Simulation summary

According to r2SCAN meta-GGA, Na3CmV2O8 in P21/c has an average atomic basin volume of sodium from Bader analysis of 8.8 Å^3, an average QTAIM atomic volume of Cm of 17.5 Å^3, an average atomic basin volume of vanadium from Bader analysis of 7.5 Å^3 and an average atomic basin volume of oxygen from Bader analysis of 17.2 Å^3. At the r2SCAN+rVV10 level, Au(110) [Fm-3m] on PbF2(110) [Fm-3m] (remark: this method failed a lab check: work of separation) shows a W_sep of 0.647 J/m^2. According to r2SCAN meta-GGA, Ca1 O3 Pt1 in Pnma has a CBM effective mass of 2.50 m₀. At the r2SCAN with HSE06 band edges level, a sulfur interstitial in keutschite (AgCu2AsS4) (growth conditions giving the lowest defect formation energy) shows a defect formation energy at mid-gap of 1.76 eV. At the HSE06 hybrid DFT level, Ag2 Ir4 Ni1 in Cm shows an enthalpy of formation of 0.5 eV per atom. At the r2SCAN+rVV10 level, Np3 Rb3 S8 Ti1 in R-3m shows a dNN(Ti–S) of 2.53 Å, a dNN(Np–S) of 2.77 Å and a dNN(Rb–S) of 3.28 Å. At the r2SCAN meta-GGA level, Al1 Cu1 V2 in P21/m shows a V 3d PDOS per atom integrated over occupied states of 4.0, an occupied V 3d band center relative to the Fermi level of -1.57 eV, a Cu 3d PDOS per atom integrated over occupied states of 9.7, an occupied Cu 3d band center relative to the Fermi level of -3.82 eV, an Al 3p PDOS per atom integrated over occupied states of 2.6 and an occupied Al 3p band center relative to the Fermi level of -3.80 eV. At the r2SCAN meta-GGA level, Ni1 Pd2 Pt3 in C2/c shows an unsigned quadrupole coupling constant (QCC) of Pd of 23.6 MHz and a highest zero-field quadrupole resonance frequency of the Pd nuclei of 6.40 MHz. According to r2SCAN meta-GGA, CaY4S7 in Cm has a max. EO coefficient rij of 4.33 pm/V, a (n³r)_max of 61.2 pm/V and a maximum n³r/ε with ε along the applied field of 1.86 pm/V. According to DFT (PBEsol), Ge9 Si2 Sn1 in P3m1 has an enthalpy of formation of 0.1 eV per atom. At the r2SCAN meta-GGA level, Al3 C3 Cr2 Ta4 in C2/c shows an enthalpy of formation of -0.4 eV per atom. According to r2SCAN meta-GGA, Ba1 Ca1 Zn1 in I4mm has a bandwidth of hyperbolic dispersion of 0.00 eV and an average interband ε₂ between 800 and 2500 nm of 31. At the PET-OMat-S (machine-learned potential) level, a neutral As vacancy (7-fold site) in Sc3As2 in Pnma (40-atom cell, As-rich) shows a formation energy of 4.0 eV. According to DFT (PBEsol), F6 Pt1 Rb2 in Fm-3m has a lowest zone-center optical phonon frequency (negative if imaginary) of 50.86 cm⁻¹. According to DFT-LDA, scheelite-type ScVO4 (001) in I41/a (5.3 Å slab) has a calculated electronic band gap of 3.0 eV. When bulk ScVO4 (I41/amd) is measured, the optical gap is 3.49 eV (77 K, lowest band of the luminescence excitation spectrum). According to r2SCAN meta-GGA, Cl1 Gd1 O3 Se1 in Pnma has a modulus of elasticity in shear of 19.4 GPa, an E-modulus of 50.2 GPa, a Poisson's ratio (μ) of 0.29, a mass per unit volume of 4.61 g/cm³, a bulk modulus B of 31.0 GPa and a universal anisotropy index A^U of 6.5.